Calculated properties

formula  symmetry  case  functional  remark  result  observed
BaPdSn₂Zn  P4/nmm  -  r²SCAN  -  number of electrons in occupied 5s states per Sn atom 1.6; DOS-weighted average of E − EF over occupied Sn 5s states -7.30 eV; number of electrons in occupied 5p states per Sn atom 3.3; DOS-weighted average of E − EF over occupied Sn 5p states -2.41 eV  -
sodium aluminum hydride  I4₁/a  (112) surface plane, outermost layer H, subsurface H, from the bulk band edges  r²SCAN  -  E_vac − E_VBM 6.97 eV  -
H₄NaO₈PS  P2₁  holes  r2SCAN + spin-orbit coupling  The holes are so heavy that they may hop rather than move in bands, which the calculation assumes  peak relaxation-time-normalized power factor at 300 K 6.2 ×10¹⁰ W/(m K² s); peak relaxation-time-normalized power factor at 600 K 6.0 ×10¹⁰ W/(m K² s); peak relaxation-time-normalized power factor at 900 K 5.6 ×10¹⁰ W/(m K² s)  -
Sr2YBiO6  C2/m  -  r²SCAN  -  number of electrons in occupied 2p states per O atom 5.1; mean energy of the filled oxygen 2p states measured from the valence band edge -1.33 eV  -
Cs₂PaSe₆Y₂  C2/m  at T = 600 K  r2SCAN+rVV10  -  percentage ratio of third-order to harmonic forces under classical thermal sampling 29; percentage contribution of four-phonon processes to the scattering of heat-carrying phonons 13; off-diagonal contribution to lattice thermal conductivity in percent 17  -
orthorhombic zinc silicon nitride  Pna2₁  substitutional C impurity at the N site, Wyckoff 4a (0.11, 0.15, 0.41), at the chemical potential limit that most favors the defect  r2SCAN with HSE06 band edges  -  defect formation enthalpy with the Fermi energy at midgap 2.01 eV  -
AgCuZrTe3  C2/m  -  r2SCAN+rVV10  -  modulus of elasticity in shear 21.9 GPa; Young modulus 56.2 GPa; Poisson ratio 0.28; volumetric mass density 6.73 g/cm3; hydrostatic bulk modulus 40.9 GPa; A^U 0.52  -
YNiGe  Pnma  La substituting for Y, 1 in 8  PET-OMat-S (machine-learned potential)  -  substitution energy 0.54 eV  -
Br₄KNbO  C2  -  r2SCAN+rVV10  -  magnitude of the Nb quadrupole coupling constant 112 MHz; highest Nb NQR frequency 18.7 MHz; EFG Vzz (O) -1.89 ×10²¹ V/m²; asymmetry parameter of the electric field gradient at O 0.31; magnitude of the O quadrupole coupling constant 1.17 MHz; highest O NQR frequency 0.345 MHz  -
t-hafnia  -  -  PET-OMat-S+D3(BJ) (machine-learned potential)  -  cell volume per atom 11.0 Å³/atom  HfO2 (P21/c): volume = 11.53 Å³/atom (diffraction)
Ca4Al6O13  I-43m  at 600 K  r²SCAN  -  median group speed of heat-conducting phonon modes 3.3 km s⁻¹  -
K₂O₇Si₂Sn₂  P3̄m1  at T = 600 K  r²SCAN  -  lattice thermal conductivity along the a axis 2.4 W m⁻¹ K⁻¹; b-direction phonon thermal conductivity kph 2.4 W m⁻¹ K⁻¹; phonon thermal conductivity parallel to c 1.1 W m⁻¹ K⁻¹  -
Pt2Se3  R-3m  -2% biaxial strain in the (0001) plane  r2SCAN+D3(BJ)  -  out-of-plane strain normal to (0001) 3.252 %  -
AgNi₄Sc₅  P4/mmm  -  r²SCAN  -  number of electrons in occupied 3d states per Sc atom 1.9; DOS-weighted average of E − EF over occupied Sc 3d states -2.12 eV; number of electrons in occupied 3d states per Ni atom 8.9; DOS-weighted average of E − EF over occupied Ni 3d states -2.14 eV; number of electrons in occupied 4d states per Ag atom 9.7; DOS-weighted average of E − EF over occupied Ag 4d states -5.39 eV  -
AsLa₃O₆  Cmc2₁  -  r²SCAN  -  number of electrons in occupied 4p states per As atom 1.7; mean energy of the filled arsenic 4p states measured from the valence band edge -3.99 eV; number of electrons in occupied 2p states per O atom 4.8; mean energy of the filled oxygen 2p states measured from the valence band edge -2.38 eV  -
CaSi₈Y₃  P4̄m2  -  r²SCAN  metallic, and in good metals electrons carry most of the heat  B/G 2.39; longitudinal elastic wave velocity (vl) 5.85 km s⁻¹; shear sound velocity 3.03 km s⁻¹; mean sound velocity vm 3.39 km s⁻¹; characteristic Debye temperature Θ 374 K; minimum lattice thermal conductivity κ_min 0.91 W m⁻¹ K⁻¹  -